Simulation summary

Cd1 Mg1 P4 Sn2 in I4̄, tetragonal | r2SCAN+rVV10 shifted to the HSE06 gap | refractive index at long wavelengths 2.99 | electronic permittivity 8.94 | refractive index at 589 nm 3.49 | birefringence at long wavelengths 0.017 | birefringence at 589 nm 0.019 | onset of direct absorption at 1 per μm 1.80 eV
berndtite (SnS₂) in P3̄m1, trigonal | r2SCAN+rVV10 shifted to the HSE06 gap | refractive index at long wavelengths 2.64 | electronic permittivity 6.98 | refractive index at 589 nm 2.84 | birefringence at long wavelengths 0.122 | birefringence at 589 nm 0.105 | onset of direct absorption at 1 per μm 2.77 eV; vs measured: refractive index = 2.85 (in the basal plane), electronic permittivity = 5.7 (along c), size of the birefringence = 0.69 (CdI2 type, single crystal, at 690 nm)
AgAlSe₂(101) deposited on Rh₂S₃(100) | r2SCAN+rVV10 with HSE06 band edges | valence offset (film less substrate) -0.40 eV | conduction offset (film less substrate) 0.77 eV
Cu1 In1 S4 Sn1 in Imma, orthorhombic, p-type transport | r2SCAN + SOC (remark: The undoped crystal's own electrons and holes change the coefficient by 10 μV/K or more up to 10¹⁸ per cm³ at 600 K and up to 10¹⁹ at 900 K, and the second set's often at heavier doping and lower temperature too. Those values, of which some even have their sign reversed, hang on the gap, and on giving electrons and holes the same relaxation time. r2SCAN usually makes a gap too narrow. HSE06 gives these bands a gap of 1.32 eV) | Seebeck coefficient at 900 K (doping 1e+18 per cm³) -215 μV/K | Seebeck coefficient at 900 K (doping 1e+19 per cm³) 180 μV/K | Seebeck coefficient at 900 K (doping 1e+20 per cm³) 405 μV/K | Seebeck coefficient at 900 K (doping 1e+21 per cm³) 215 μV/K
(102̄)-oriented Hf1 In2 S3 surface in P2₁/m, monoclinic | DFT-r2SCAN | surface energy 0.1 J/m²
As2 Ge1 Zn1 in P4̄m2, tetragonal | DFT-r2SCAN | mean phonon frequency (Zn) 159 cm-1 | mean phonon frequency (Ge) 184 cm-1 | mean phonon frequency (As) 180 cm-1
Ba2RuO5 in P4/mmm | DFT-r2SCAN | bulk over shear modulus 2.14 | longitudinal sound speed 4.66 km/s | transverse sound speed 2.50 km/s | mean sound speed 2.79 km/s | Debye temperature 325 K | minimum lattice thermal conductivity 0.82 W/(m K)
Fe1 Ru1 Ta1 Zn1 in F4̄3m, cubic | r2SCAN + SOC | orbital moments (spins along c, Fe) 0.048 μB | orbital moments (spins along a, Fe) 0.057 μB